Calculated properties

r²SCAN+SOC gives tetragonal Ga2SiSe (No. 122) a undoped carriers of each sign (600 K) of 1.9e+14 per cm³ and a undoped carriers of each sign (900 K) of 3.2e+16 per cm³. DFT-r2SCAN gives the (101) surface of BaHg2(AsO4)2 (P-1) a surface energy of 0.32 J/m2. r²SCAN+rVV10 predicts that rhombohedral BaSr4O5 (No. 166) has a volume of 17.6 Å³/atom. r²SCAN+rVV10 with HSE06 band edges gives H at an interstitial site in monoclinic Rb2AgAs3Se6 (No. 14) a zero phonon line (hole capture at charge 0) of 1.39 eV, a relaxation energy (hole capture at charge 0) of 0.45 eV, a mean phonon energy (hole capture at charge 0) of 16 meV, a lower bound on the Huang Rhys factor (hole capture at charge 0) of 28.5, a classical barrier to nonradiative capture (hole capture at charge 0) of 0.49 eV and an emission peak if radiative (hole capture at charge 0) of 0.94 eV. DFT-r2SCAN gives monoclinic Sc2PdPtSb2 (No. 6) an energy above hull of 2 meV/atom, a cohesive energy of 5.04 eV/atom, a density of 8.25 g/cm³ and a formation energy with spin-orbit coupling of -1.212 eV/atom. DFT-r2SCAN gives the (001) surface of Ba3Sc2O5F2 (I4/mmm) (ending in F over Ba, from the bulk band edges) a surface ionization energy of 3.52 eV. DFT-HSE06 gives monoclinic CuSeO3 (No. 14) a sizes of the largest moments within atomic spheres (Cu) of 0.75 μB. Experiment gives CuSeO3 (monoclinic, P21/c) an ordered moment of 0.46 μB (for Cu, 1.5 K, neutron diffraction). DFT-r2SCAN gives orthorhombic Nb12AlSn3 (No. 47) a bulk modulus of 170 GPa. r²SCAN+rVV10 with HSE06 band edges predicts that a Ga-on-Al antisite defect in rhombohedral Ga4AlSb5 (No. 160) (under the most favorable growth conditions for the defect) has a formation energy with Fermi level in mid gap of -0.02 eV. WC gives tetragonal Mg2HgO3 (No. 129) (remark: doubtful: it includes the strain energy of another functional's geometry) an energy of formation of -1.98 eV/atom. optPBE-vdW gives monoclinic ZrSe3 (No. 11) (under uniaxial strain of +2% in the [010] direction, other dimensions fixed) a calculated band gap of 0.51 eV. In the lab, unstrained ZrSe3 (ZrSe3 type, P21/m) shows an optical gap of 1.2 eV (optical absorption). rVV10 gives trigonal Co3CuAl4 (No. 156) (lattice parameters set to Co3CuIn4 values) (remark: doubtful: a control may not isolate what it is meant to, or may not be quite as described) a density of states within about 0.2 eV of the Fermi level of 1.158 states/eV per atom, a spin polarisation near the Fermi level of -59.56 % and a largest spin moment on one atom of 1.529 μB. DFT-r2SCAN predicts that cubic Na8TiAs4 (No. 227) has a strongest infrared line of 194 cm-1, a strongest infrared line's intensity of 1427 km/mol, a total infrared intensity of 2041 km/mol and a highest polar longitudinal frequency of 319 cm-1. DFT-r2SCAN gives LaCu2In2 (I4/mmm) a quadrupole coupling size (Cu) of 10.9 MHz, a highest NQR line (Cu) of 5.46 MHz, a field gradient Vzz (In) of -8.18 ×10²¹ V/m², a field gradient's asymmetry (In) of 0.00, a quadrupole coupling size (In) of 153 MHz and a highest NQR line (In) of 25.4 MHz. DFT-r2SCAN gives orthorhombic Sc8Ru2In (No. 44) an interband ε2 (3 eV) of 16 and an interband ε2 (5 eV) of 6.6. PET-OMAD-S (machine-learned potential) gives rhombohedral ZrTi2RuN4 (No. 160) a shear modulus (Hill average) of 141.3 GPa, a Young's modulus (Hill average) of 358.9 GPa, an elastic constant C11 of 482.2 GPa, an elastic constant C12 of 163.3 GPa, an elastic constant C13 of 192.6 GPa and an elastic constant C33 of 315.8 GPa. DFT-r2SCAN gives monoclinic Ba2W2N5 (No. 12) a permittivity at 633 nm (ε1) of 9.0 and a permittivity at 633 nm (ε2) of 4.0. DFT-r2SCAN predicts that tetragonal Y2Ni3CuSn4 (No. 115) has an absorption of a small sphere in water (400 to 700 nm) of 17 μm²/μm³ and an absorption of a small sphere in water (700 to 1350 nm) of 8.3 μm²/μm³. DFT-r2SCAN gives Y3ZnS2 (Immm) a reflectance (450 nm) of 41 %, a reflectance (550 nm) of 47 %, a reflectance (633 nm) of 47 % and a reflectance (650 nm) of 47 %. r²SCAN+rVV10 predicts that amorphous As35Se45S20 (remark: a learned potential made the glass) has a density of 3.954 g/cm³, a Young's modulus of 14.064 GPa, a mean coordination of 2.357, a mean bond length of 2.372 Å and a formation energy of -0.027 eV/atom. DFT-r2SCAN predicts that a neutral Pd-site vacancy in cubic VPd3 (No. 221) (μ_Pd at the Pd-rich limit) has a unrelaxed formation energy of 1.85 eV. DFT-r2SCAN gives a neutral Si-on-Au antisite defect (5-fold site) in tetragonal YAu2Al4Si (No. 129) (32-atom simulation cell) a mean outward shift of the defect site's first shell of neighbours of 0.023 Å and a largest shift of a host atom of 0.077 Å. DFT-r2SCAN gives rhombohedral Rb3CoAg2H9 (No. 166) a sunlight absorbed by an opaque piece of 83 %, a daylight through a 10 nm film of 83 %, a width of hyperbolic range of 0.00 eV and a mean interband ε2 from 800 to 2500 nm of 4.7. r²SCAN+U gives TbCrO4 (I4122) an other spins edge below the valence band top of 2.11 eV and an other spins edge above the conduction band bottom of 0.65 eV. DFT-r2SCAN predicts that orthorhombic PtSn2 (No. 58) has a nearest neighbours (Pt–Sn) of 2.68 Å. DFT-r2SCAN gives Ti4Sn2N (I4/mmm) (remark: metallic, and in good metals electrons carry most of the heat) a bulk over shear modulus of 3.10, a longitudinal sound speed of 5.35 km/s, a transverse sound speed of 2.54 km/s, a mean sound speed of 2.86 km/s, a Debye temperature of 331 K and a minimum lattice thermal conductivity of 0.88 W/(m K). DFT-r2SCAN predicts that orthorhombic TiCu3Ga (No. 63) has a colour CIELAB (L*) of 73, a colour CIELAB (a*) of 2, a colour CIELAB (b*) of 4 and a colour CIELAB (C*) of 5. r²SCAN+D4 gives rhombohedral CsSr2O6I (No. 148) a static permittivity of 8.9. r²SCAN+rVV10 gives orthorhombic Ho2Te5 (No. 63) a barrier to sliding of 4.00 meV/Å² and a barrier to sliding, at the harder gap if there are two of 4.00 meV/Å². DFT-HSE06 predicts that monoclinic KTl2PaBr8 (No. 10) has a calculated band gap of 2.08 eV. DFT-r2SCAN gives tetragonal HfNiRu2B (No. 123) a sizes of spin moments (with spin-orbit coupling, Ni) of 0.38 μB, a sizes of spin moments (with spin-orbit coupling, Ru) of 0.33 μB and a net spin moment (with spin-orbit coupling) of 0.97 μB per formula unit. r²SCAN+rVV10 shifted to the HSE06 gap gives C14H21NO3 (P21) a refractive index at 589 nm (at 41° from a) of 1.56, a refractive index at 589 nm (along b) of 1.78 and a refractive index at 589 nm (at 27° from c) of 1.83.